r2SCAN gives MoCrB4 (R-3m) a bulk modulus of 303 GPa.
r2SCAN predicts that Yb2TlGe2 (P4/mbm) has a bulk modulus of 52 GPa.
PET-OMAD-S (machine-learned potential) predicts that YScCu2 (Fm-3m) has a bulk modulus of 81 GPa.
In experiments on KMgF3 (Pm-3m), the bulk modulus is 75.11 GPa (cubic perovskite, 293 K, adiabatic, from single-crystal elastic constants, ultrasonic pulse). PBE gives cubic perovskite KMgF3 a bulk modulus of 67 GPa.
r²SCAN+rVV10 predicts that Sr2EuPbO (P4/mmm) has a bulk modulus of 51 GPa.
r2SCAN gives Ba2ZnO2Br2 (C2/m) a bulk modulus of 37 GPa.
PBE gives L12 ZrAl3 (Pm-3m) a bulk modulus of 103 GPa.
r2SCAN gives CaMgSi (P-62m) (NSP calculation) a bulk modulus of 53 GPa.
PBEsol predicts that AgCuSn2 (P-3m1) has a bulk modulus of 81 GPa.
PBEsol predicts that Ta2WN3 (P-6m2) has a bulk modulus of 376 GPa.
r2SCAN gives Nd3Pd3Bi4 (R3) a bulk modulus of 74 GPa.
r2SCAN predicts that CuTaS3 (Pnma) has a bulk modulus of 24 GPa.
r2SCAN gives HfWN (P3m1) a bulk modulus of 262 GPa.
Measurements on CaGeO3 (Pnma) find a bulk modulus of 194 GPa (orthorhombic perovskite, single crystal, high-pressure single-crystal X-ray diffraction). r2SCAN predicts that CaGeO3 perovskite (Pnma) has a bulk modulus of 199 GPa.
PET-OMAD-S (machine-learned potential) gives KNa3Cl4 (Pm-3m) a bulk modulus of 23 GPa.
r2SCAN predicts that LuIn (Pm-3m) has a bulk modulus of 64 GPa.